Simulation summary

## orthorhombic Gd3RuO7 in Cmc2_1
r2SCAN results
per-axis rms displacement of Gd atoms from equilibrium at 298 K: 0.075 Å
per-axis rms displacement of Ru atoms from equilibrium at 298 K: 0.059 Å
per-axis rms displacement of O atoms from equilibrium at 298 K: 0.094 Å

## orthorhombic Sc3IrO7 in C222_1
r2SCAN results
calculated density: 5.89 g/cm³
formation energy with respect to competing phases: 62 meV/atom
cohesive energy of the solid: 6.38 eV atom⁻¹

## monoclinic BaN in C2/m
HSE06 results
calculated smallest valence-to-conduction band separation at the same k-point: 1.31 eV

## rhombohedral PdPt3Se8 in R-3, ε_biax = +2.4% in the (0001) plane
PET-OMat-S (machine-learned potential) results
E_strained − E_unstrained: 4.401 meV/atom
mean in-plane normal stress in the tension-positive convention: 1.588 GPa

## orthorhombic RhCuZn4 in Cmcm
r2SCAN results
mean Rh Bader volume: 17.3 Å3
mean Cu Bader volume: 12.7 Å3
mean Zn Bader volume: 12.4 Å3

## iridium (001) coating on dinickel boride (112) (CuAl2 type)
r2SCAN+rVV10 results
ideal work of separation: 4.89 J/m²
work of adhesion Wad (at most 2γ_metal): 4.89 J/m²
equilibrium contact angle: 68 deg
separation between the metal and substrate slabs: 1.36 Å

## trigonal KLuCu2Sb2 in P-3m1
r2SCAN+rVV10 results
cell volume per atom: 24.5 Å^3/atom

## amorphous Ga2O3, interstitial H, mean over sites
HSE06 results
remark: this method missed its lab check; a learned potential made the glass
vertical trap level above the valence band edge for q = -1 → 0: 0.44 eV
unrelaxed charge transition level, energy below E_CBM, -1 → 0 in the -1 geometry: 3.31 eV

## triclinic Mo5Si2 in P1
r2SCAN results
calculated density: 8.73 g/cm³
formation energy with respect to competing phases: 51 meV/atom
cohesive energy of the solid: 5.65 eV atom⁻¹
density of states at the Fermi level: 0.46 per eV per atom

## Pb2AlTaO6 in Fm-3m
HSE06 results
calculated energy gap: 3.78 eV

## rhombohedral ordered In0.25Al0.75As0.5Sb0.5 in R3m, +3% equibiaxial strain in (0001), other strain components zero
r2SCAN results
min. optical phonon freq. at Γ (imag. as negative): 43.49 cm-1

## monoclinic Ca3AuSb in P2_1/m
r2SCAN+rVV10 results
Au 5d orbital occupancy per atom: 9.8
gold 5d band centre (filled states only, Fermi level at zero): -4.93 eV
Sb 5s orbital occupancy per atom: 1.8
antimony 5s band centre (filled states only, Fermi level at zero): -9.52 eV
Sb 5p orbital occupancy per atom: 4.9
antimony 5p band centre (filled states only, Fermi level at zero): -2.65 eV

## YScAgZn in F-43m, Mg substituting for Zn, 1 in 8
r2SCAN results
a-axis length: 7.017 Å
average bond length at the dopant site (8 nearest neighbors): 3.132 Å
lattice volume change on a per-atom basis: 1.204 %

## trigonal In2ZrF6 in P-3m1, ε_biax = -2.4% in the (0001) plane
HSE06+BSE results
exciton binding energy (lowest direct state): 0.705 eV
lowest bright exciton energy: 3.511 eV
refractive index n at 589 nm with electron-hole interaction: 2.264

## orthorhombic TeO2 in Fdd2, oxygen self-interstitial
r2SCAN with HSE06 band edges results
remark: further charges may be stable
(2-/0) defect level above the top of the valence band: 2.23 eV
(2-/0) defect level below the bottom of the conduction band: 2.17 eV

## orthorhombic MgCd2O3 in Cmc2_1
r2SCAN results
largest longitudinal piezoelectric stress constant: 1.69 C m⁻²
largest longitudinal piezoelectric charge coefficient: 43.4 pC/N
max. piezo charge constant d (shear mode): 50.5 pC/N
magnitude of the hydrostatic piezoelectric coefficient dh: 7.5 pC/N
maximum g33 over all directions: 236 mV m/N
highest thickness coupling coefficient k_t²: 21.7 %

## AlScO3 in P21/m
r2SCAN results
cell volume per atom: 10.7 Å^3/atom
experiment: AlScO3 (Pnma): volume = 9.30 Å³/atom (293 K, diffraction)

## SrZrO3 in Imma
HSE06 results
cell volume per atom: 13.9 Å^3/atom
experiment: SrZrO3 (Pnma): volume = 13.79 Å³/atom (diffraction)

## trigonal Sc4In2O9 in P-3c1
r2SCAN results
ω_max: 692 cm-1
highest zone-centre LO frequency: 692 cm-1
mean vibrational frequency: 352 cm-1
TD derived from the average phonon frequency: 675 K
maximum phonon gap width Δω_max: 0 cm-1
zero-point energy: 65.4 meV/atom

## monoclinic YPt8P2 in C2/m
r2SCAN results
cell volume per atom: 16.2 Å^3/atom

## rhombohedral Fe6InSi in R-3m
r2SCAN+rVV10 results
net magnetic moment μ: 1.87 Bohr magnetons per atom

## cubic ZnS, ε_biax = +1.6% in the (110) plane
r2SCAN results
min. optical phonon freq. at Γ (imag. as negative): 258.7 cm-1
mean phonon thermal conductivity κph at a temperature of 300 K: 30.20 W/(m K)
average lattice thermal conductivity of the isotopically pure crystal at 300 K: 32.73 W/(m K)
experiment: unstrained ZnS (zincblende, F-43m): thermal conductivity = 0.26 W/(cm K) (300 K)

## orthorhombic CdSnSBr2 in Cmcm
r2SCAN+rVV10 results
magnitude of e²qQ/h at the S site: 2.14 MHz
S NQR frequency ν_NQR (highest line): 1.09 MHz
Vzz at the Br nucleus: 1.42 ×10²¹ V/m²
asymmetry parameter η of the Br EFG tensor: 0.94
magnitude of e²qQ/h at the Br site: 10.6 MHz
Br NQR frequency ν_NQR (highest line): 6.02 MHz

## La5RuPb3 in P63/mcm
r2SCAN results
heat of formation: -0.67 eV atom⁻¹

## Ho2OsGe2 in C2/m
r2SCAN results
resistivity temperature coefficient α at 300 K: 0.35 % per K
specific electrical resistance at 77 K: 29 uOhm cm
lowest 8 nm nanowire resistivity among the three axes at 300 K: 180 uOhm cm
current-weighted MFP at 300 K: 3.5 nm
Drude scattering time τ at 300 K: 9.1 fs
electronic thermal conductivity from the Wiedemann–Franz law at 300 K: 4.8 W/(m K)

## orthorhombic NbAu5 in Cmmm
MACE-MPA-0 (machine-learned potential) results
remark: doubtful: it relaxed to a cell whose proportions differ from the given one's by over 8%
min. optical phonon freq. at Γ (imag. as negative): 52.50 cm-1

## orthorhombic Ta2O5 in Pmmn, substitutional zirconium on the tantalum site, dopant: Zr, 12.5%
TASK results
remark: doubtful: the moment doesn't fit the electron count, so bands are partly filled on this k-mesh
total magnetic moment per cell: 0.760 μB
maximum spin magnetic moment on a single atom: 0.179 μB

## indium (101) coating on zirconium silicate (101) (zircon type)
r2SCAN+rVV10 results
separation between the metal and substrate slabs: 2.45 Å

## trigonal RhAgNiAl5 in P3m1, 2 GPa
r2SCAN results
cell volume per atom: 14.9 Å^3/atom

## orthorhombic Nb2Cr2C3 in Cmcm
r2SCAN results
net magnetic moment μ: 0.00 Bohr magnetons per atom

## hexagonal La2O3 in P-3m1, substitutional nitrogen on the oxygen site adjacent to a vacancy on the lanthanum sublattice
HSE06 results
remark: N_O(+4) may not be converged
Eb (energy released on pairing) for N_O^4+ + V_La^3- → (N_O–V_La)^+: 3.48 eV

## Co2AlInO8 in P-1, spins ferromagnetic
r2SCAN results
cell volume per atom: 9.7 Å^3/atom